Calculated properties

[HSE06] VO3H (space group P21/m): theoretical min. direct gap = 3.61 eV, theoretical fundamental gap including spin–orbit effects = 3.45 eV
[HSE06] Ca₂BiIrO₆ (space group P2₁/c): theoretical min. direct gap = 0.70 eV
[HSE06] MnNpI₆ (space group P3̄1m): theoretical min. direct gap = 1.96 eV
[r2SCAN0] RbPb₂Br₅ (space group I4/mcm), r2SCAN+rVV10 optimized structure: theoretical min. direct gap = 4.92 eV; vs experiment: optical gap = 3.51 eV (tetragonal layered, powder, optical absorption spectroscopy)
[HSE06] K₂Sc₂HfSe₆ (space group C2/m): theoretical min. direct gap = 2.83 eV, theoretical fundamental gap including spin–orbit effects = 1.82 eV, theoretical direct gap E_g,dir with spin-orbit coupling included = 2.63 eV
[r2SCAN+rVV10] GaGe₂Sb (space group I4̄2d): theoretical min. direct gap = 0.06 eV
[HSE06] Y₂WO₃(SeO₃)₃ (space group P1̄): theoretical min. direct gap = 4.82 eV, theoretical fundamental gap including spin–orbit effects = 4.72 eV, theoretical direct gap E_g,dir with spin-orbit coupling included = 4.78 eV
[r2SCAN+rVV10] K₂C₄O₂S₂·2H₂O (space group P2₁/c): theoretical min. direct gap = 1.51 eV
[HSE06] Y₂Cu₂O₂TeS (space group P4mm): theoretical min. direct gap = 1.95 eV, theoretical fundamental gap including spin–orbit effects = 1.76 eV, theoretical direct gap E_g,dir with spin-orbit coupling included = 1.76 eV
[r2SCAN] EuAl2Si2O8 (space group P-3): theoretical min. direct gap = 0.69 eV
[GW (G₀W₀@r2SCAN)] CdSe (space group P6₃mc): theoretical min. direct gap = 1.76 eV, quasiparticle weight at the valence band maximum = 0.77, Z factor at the conduction band edge = 0.80, theoretical fundamental gap including spin–orbit effects = 1.64 eV, theoretical direct gap E_g,dir with spin-orbit coupling included = 1.64 eV; vs experiment: CdSe (hexagonal, P63mc): band gap = 1.8 eV; CdSe (phase not stated): band gap = 1.8 eV (bulk value)
[HSE06] Sr₆PbO₈ (space group Fm3̄m): theoretical min. direct gap = 3.06 eV, theoretical fundamental gap including spin–orbit effects = 2.95 eV, theoretical direct gap E_g,dir with spin-orbit coupling included = 3.06 eV